DFT results

Within HSE06 hybrid DFT, CsScTe2 in Ama2 is found to have a computed smallest direct gap of 2.474 eV. BaCdS2 in Pnma was studied in HSE06 hybrid DFT, where its computed smallest direct gap equals 2.697 eV. Cs2HgSe2 in I4/mmm was studied in GW (G0W0@PBE), where its computed smallest direct gap equals 3.500 eV. Measurements on Cs2HgSe2 (Pbam) find an optical gap of 3.0 eV (at an unstated temperature, by diffuse reflectance, on a powder). Sn2O3 in C2/m (+2% (001) biaxial strain) was studied in evGW0@r2SCAN, where its computed smallest direct gap equals 3.391 eV.